{"formula": "cubic LaYScMg", "sg": "F-43m", "xc": "r²SCAN", "shortest La–Mg bond length [angstrom]": 3.38, "shortest La–Sc bond length [angstrom]": 3.38, "shortest Y–Sc bond length [angstrom]": 3.38}
{"formula": "monoclinic SrBiFeO4", "sg": "P21/m", "xc": "r2SCAN+U", "average Bader volume of Sr [Å3]": 18.2, "average Bader volume of Bi [Å3]": 23.0, "average Bader volume of Fe [Å3]": 9.4, "average Bader volume of O [Å3]": 16.9}
{"formula": "cubic Rb3RhH6", "sg": "Fm-3m", "case": "-2.4% [110] uniaxial strain, lateral dimensions fixed", "xc": "HSE06+BSE", "refractive index at 589 nm including excitonic effects": 2.004}
{"formula": "Cs2K2RuO4", "sg": "C2/m", "xc": "r²SCAN", "maximum phonon wavenumber [1/cm]": 691, "average phonon wavenumber [1/cm]": 222, "Debye temperature from the mean lattice vibrational frequency [K]": 426, "largest gap in the vibrational density of states (VDOS) [1/cm]": 62, "zero-point energy (ZPE) [meV atom⁻¹]": 41.3, "specific heat cv at 298 K [J/g·K]": 0.387}
{"formula": "trigonal ordered Mg0.5Hg0.5Se", "sg": "P3m1", "case": "F incorporated on the Se sublattice (F_Se), Wyckoff site 1b, x = 1/3, y = 2/3, z = 0.11", "xc": "HSE", "charge-state transition level (+1/0) referenced to the VBM [eV]": 1.15, "donor ionization energy (+1/0) [eV]": 0.00}
{"formula": "hexagonal La3AuSiSe7", "sg": "P63", "xc": "r2SCAN+rVV10 shifted to the HSE06 gap", "calculated absorption onset relative to the band gap [eV]": 0.46, "E_onset (direct absorption, α = 10/μm) [eV]": 3.08, "α_direct at λ = 589 nm [per μm]": 0.00, "ideal solar cell efficiency for a 0.5 μm thick absorber with direct absorption only [%]": 8.9}
{"formula": "monoclinic Ba3Zn6Si4TeO20", "sg": "C2/m", "xc": "r2SCAN with spin–orbit coupling", "Eg (r2SCAN+SOC) [eV]": 3.47, "experimental value": "Ba3Zn6Si4TeO20 (monoclinic): band gap = 4.4 eV"}
{"formula": "cubic LaPdBi", "sg": "F-43m", "case": "600 K", "xc": "r2SCAN+rVV10", "κph [W/(m·K)]": 1.4, "monoisotopic lattice thermal conductivity [W/(m·K)]": 1.4, "lattice thermal conductivity at a grain size of 100 nm [W/(m·K)]": 1.2, "lattice contribution to the thermal diffusivity [mm²/s]": 0.95, "volumetric heat capacity at constant volume [MJ/(m³ K)]": 1.51, "heat-capacity-weighted mean anharmonic linewidth relative to frequency (%)": 3.1}
{"formula": "monoclinic BaBe2(BO3)2", "sg": "C2/c", "xc": "r²SCAN", "average Bader volume of Ba [Å3]": 23.3, "average Bader volume of Be [Å3]": 1.4, "average Bader volume of B [Å3]": 1.5, "average Bader volume of O [Å3]": 14.5}
{"formula": "triclinic C4H14CaN2O7", "sg": "P-1", "case": "n-type carriers", "xc": "r2SCAN with spin–orbit coupling", "Seebeck coefficient (1e+18 cm⁻³ doping, 900 K) [uV/K]": -728, "Seebeck coefficient (1e+19 cm⁻³ doping, 900 K) [uV/K]": -530, "Seebeck coefficient (1e+20 cm⁻³ doping, 900 K) [uV/K]": -330, "Seebeck coefficient (1e+21 cm⁻³ doping, 900 K) [uV/K]": -123}
{"formula": "triclinic C10H8FeN4O2", "sg": "P-1", "xc": "r2SCAN+rVV10", "zz component of the Fe electric-field-gradient tensor in its principal axis system [×10²¹ V/m²]": -4.54, "asymmetry parameter of the electric field gradient at Fe": 0.35}
{"formula": "orthorhombic Pt5Ga3", "sg": "Pbam", "xc": "r²SCAN", "density of states at the Fermi energy [per eV per atom]": 0.29}
{"formula": "tetragonal Ti4AgIn5", "sg": "P4/mmm", "xc": "r²SCAN", "K0 [GPa]": 90}
{"formula": "orthorhombic LuRuGe", "sg": "Pnma", "xc": "r²SCAN", "calculated density [g cm⁻³]": 10.80, "formation energy with respect to competing phases [meV atom⁻¹]": 29, "cohesion energy [eV per atom]": 5.58, "N(EF) [per eV per atom]": 0.77}
{"formula": "rhombohedral CdAlSbS(11-20) slab", "sg": "R3m", "case": "6.4 Å thick", "xc": "HSE", "calculated minimum direct band gap [eV]": 1.769}
{"formula": "IrCuZn4", "sg": "Cmcm", "xc": "r²SCAN", "R at λ = 450 nm [%]": 47, "R at λ = 550 nm [%]": 54, "R at λ = 633 nm [%]": 56, "R at λ = 650 nm [%]": 56}
{"formula": "Sr2SiGeN4", "sg": "I-4", "xc": "r²SCAN", "formation enthalpy [eV per atom]": -1.02}
{"formula": "orthorhombic RbAuSe", "sg": "Cmcm", "case": "vacant Rb site (Va_Rb)", "xc": "r2SCAN+rVV10 with HSE06 band edges", "remark": "further charges may be stable", "acceptor ionization energy (0/-1) [eV]": 0.40, "charge-state transition level (0/-1) under the CBM [eV]": 2.26}
{"formula": "Mg2La3Sn", "sg": "Cmmm", "case": "+2.4% uniaxial strain along [010], other dimensions held", "xc": "r²SCAN", "average DOS within approximately ±0.2 eV of the Fermi level [states/eV per atom]": 0.923, "strain energy Es [meV atom⁻¹]": 3.683, "tension-positive uniaxial stress [GPa]": 1.568}
{"formula": "hexagonal Mg2RuIn", "sg": "P63/mmc", "xc": "vdW-DF2", "formation enthalpy [eV per atom]": -0.10}
{"formula": "tetragonal BaCu4TiO(PO4)4", "sg": "P4/nmm", "xc": "r²SCAN", "average electron effective mass [m_e]": 6.40}
{"formula": "tetragonal FeAu3", "sg": "P4/mmm", "xc": "r2SCAN with spin–orbit coupling", "magnetocrystalline anisotropy K [MJ/m³]": 0.94, "anisotropy energy E_ani [meV per magnetic atom]": 0.38}
{"formula": "hexagonal Ti5Pt3", "sg": "P63/mcm", "case": "neutral Pt antisite on the Ti site (Pt_Ti) (15-fold site), 32-atom supercell, Ti-rich conditions", "xc": "LDA", "remark": "doubtful: it includes the strain energy of another functional's geometry", "energy of formation [eV]": 2.10}
{"formula": "triclinic MgTi4O8", "sg": "P1", "xc": "r2SCAN+U and HSE06", "maximum TSM electromechanical coupling k² [%]": 13.6, "maximum effective transverse piezoelectric coefficient e31,f [C/m2]": 1.68, "maximum harvesting FOM (e31,f)²/(ε_0ε_r) [GPa]": 16.3}
{"formula": "half-Heusler TiPtSn", "sg": "F-43m", "xc": "M11", "calculated band gap [eV]": 5.63}
{"formula": "Ima2 Ba2In2O5(100) on R-3 Ba2BiSbO6(01-12)", "xc": "r2SCAN+rVV10", "minimum interfacial distance [angstrom]": 2.18}
{"formula": "tetragonal K2YbCl4", "sg": "I4/mmm", "xc": "GGA-PBEsol", "average electron effective mass [m_e]": 0.43}
{"formula": "KSrCO3F", "sg": "P-6m2", "xc": "HSE06@PBE", "calculated minimum direct band gap [eV]": 5.998, "experimental value": "optical gap = 6.36 eV (single crystal, UV transmission cut-off wavelength)"}
{"formula": "Co2PdSe6", "sg": "C2/m", "xc": "r2SCAN+rVV10", "remark": "elastically unstable", "stiffness matrix element C11 [GPa]": 69.1, "stiffness matrix element C12 [GPa]": 53.0, "stiffness matrix element C13 [GPa]": 32.1, "stiffness matrix element C22 [GPa]": 136, "stiffness matrix element C23 [GPa]": 75.5, "stiffness matrix element C33 [GPa]": 128}
{"formula": "hexagonal LaRhAs", "sg": "P-6m2", "xc": "r²SCAN", "interband ε2 at 3 eV": 8.1, "interband ε2 at 5 eV": 10}
{"formula": "monoclinic NiInSe2", "sg": "Cc", "xc": "r²SCAN", "zz component of the Ni electric-field-gradient tensor in its principal axis system [×10²¹ V/m²]": 13.7, "asymmetry parameter of the electric field gradient at Ni": 0.27, "Ni NQCC (absolute value) [MHz]": 53.5, "highest ν_NQR(Ni) [MHz]": 27.1, "zz component of the In electric-field-gradient tensor in its principal axis system [×10²¹ V/m²]": 1.49, "asymmetry parameter of the electric field gradient at In": 0.92}
{"formula": "monoclinic Cu3AsSeS3", "sg": "Cm", "xc": "r²SCAN", "net magnetic moment μ [μB/atom]": 0.00}